DFT results

Task: estimate the r²SCAN result for Ba2SrHf2O7 [I4/mmm].
Answer: energy above the ground-state hull 36 meV per atom, energy of cohesion 6.71 eV per atom, mass per unit volume 7.41 g cm⁻³ and energy of formation including the spin-orbit interaction -3.503 eV per atom

Task: estimate the HSE12s result for Fe2Pt3Pd7 [C2/m] (+5.4% [010]/[100] shear strain).
Answer: computed bandgap energy 0.00 eV

Q: What does GGA-PBEsol give for ordered Hf0.5Zr0.25Ti0.25N [Pmmm]?
A: The Debye temperature Θ_D from the average sound velocity is 603.6 K.

Task: estimate the r2SCAN shifted to the HSE06 gap result for BeAsH [Pmc21].
Answer: refractive index along the a axis at 589 nm 2.74, n (E ∥ b, λ = 589 nm) 2.84 and n_c(589 nm) 3.17

Task: estimate the r2SCAN+rVV10 shifted to the HSE06 gap result for Cs2GeI2Br2 [I4/mmm].
Answer: computed blueshift of the absorption onset from the bandgap 0.00 eV, direct absorption edge (α = 10 μm⁻¹) 2.36 eV, coefficient of direct absorption for 589 nm light 9.2 per μm and maximum theoretical PV efficiency for a 0.5-micrometer-thick absorber (direct absorption only) 27.8 %

Q: What does r²SCAN give for Mg5Pd [P-62m]?
A: The V_zz(Pd) is 0.09 ×10²¹ V/m², the EFG asymmetry parameter η at the Pd site is 0.00, the magnitude of the Pd quadrupole coupling constant is 1.50 MHz and the highest NQR transition frequency for Pd is 0.449 MHz.

Q: What does GGA-PBEsol give for K2ZnGeSe4 [P4/nbm]?
A: The directionally averaged hole effective mass (harmonic mean) is 0.902 m₀.

Q: What does r²SCAN give for CaCu5P2 [Immm]?
A: The V_zz(Ca) is 1.03 ×10²¹ V/m², the EFG asymmetry parameter η at the Ca site is 0.54, the magnitude of the Ca quadrupole coupling constant is 1.01 MHz, the highest NQR transition frequency for Ca is 0.210 MHz, the V_zz(P) is -0.27 ×10²¹ V/m² and the EFG asymmetry parameter η at the P site is 0.51.

Q: What does HSE give for Sr2RuTaO6 [Fm-3m]?
A: The computed bandgap energy is 0.24 eV.

Task: estimate the r2SCAN+rVV10 result for Rb2KYCl6 [P21/c].
Answer: average volume of rubidium atoms by Bader partitioning 28.8 Å³, average volume of potassium atoms by Bader partitioning 20.4 Å³, average volume of yttrium atoms by Bader partitioning 13.8 Å³ and average volume of chlorine atoms by Bader partitioning 36.8 Å³

Q: What does r²SCAN give for Mg4NiRh [I422]?
A: The cell volume per atom is 17.6 Å^3/atom.

Task: estimate the r2SCAN+rVV10 result for AgGe2Te4 [P-42m].
Answer: unscreened plasma energy of the conduction electrons 2.96 eV, lowest bare plasma energy over all polarisations 2.74 eV, lowest volume plasmon energy E_p 0.85 eV, transparency bandwidth above the plasmon resonance 0.00 eV, opaque-surface solar absorptance α_sol 65 % and visible light transmission (VLT) through a 10 nm film 45 %

Task: estimate the MS2 result for MoPt2-type VPt2 [Immm].
Answer: spin moment per V atom 0.93 μB

Task: estimate the r²SCAN result for DyAl [Pbcm].
Answer: hyperbolic spectral bandwidth Δ(ħω) 0.00 eV and ⟨ε_2^inter⟩ (800–2500 nm) 42

Q: What does HSE give for interstitial platinum (Pt_i) diffusion in zinc-blende CdTe (q=0) (remark: this method missed its lab check)?
A: The migration energy for three-dimensional diffusion is 0.51 eV.

Q: What does GGA-PBEsol give for AlB4N5 [Imm2] (pressure: 12 GPa)?
A: The lowest zone-centre optic mode frequency (negative when imaginary) is 291.1 cm-1, the mean κ_lat (T = 300 K) is 245.5 W/mK and the lattice thermal conductivity (κ_xx + κ_yy + κ_zz)/3 at 300 K with one isotope per element is 280.1 W/mK.

Task: estimate the r²SCAN result for Na6Si2S7 [C2/c].
Answer: effective mass of conduction electrons along a direction inclined 21° to the reciprocal lattice vector a* 0.38 m₀ and electron effective mass perpendicular to that direction 0.37 m₀

Task: estimate the HSE result for Ra2MnCmO6 [Fm-3m].
Answer: computed bandgap energy 0.00 eV

Task: estimate the r²SCAN result for NiPt5Zn6 [P2/m].
Answer: interband contribution to ε_2 at 0.5 eV 18, interband contribution to ε_2 at 0.75 eV 16, interband contribution to ε_2 at 1 eV 17, interband contribution to ε_2 at 1.25 eV 16, interband contribution to ε_2 at 1.5 eV 16 and interband contribution to ε_2 at 2 eV 15

Q: What does HSE give for the (010) surface plane of Y3GaO6 [Cmc21] (terminated by 2 O over O and 3 Y, from the bulk band edges)?
A: The valence band maximum below the vacuum level is 7.99 eV.

Task: estimate the r²SCAN result for V2CrRu3 [Cmmm].
Answer: computed bandgap energy 0.00 eV

Task: estimate the r2SCAN+rVV10 result for SbPO4 [P21/m].
Answer: incompressibility 46 GPa
Measurements on it find a bulk modulus of 36 GPa (monoclinic layered, 300 K, high-pressure powder XRD).

Q: What does r²SCAN give for a statistically disordered mixed crystal of GdLaCuO4 [I4/mmm]?
A: The enthalpy of formation is -2.87 eV per atom.

Task: estimate the r2SCAN + SOC result for ScZrCoIr [F-43m].
Answer: m_orb(Sc) for M ∥ a -0.015 μB, m_orb(Zr) for M ∥ a -0.020 μB, m_orb(Co) for M ∥ a 0.039 μB and m_orb(Ir) for M ∥ a 0.024 μB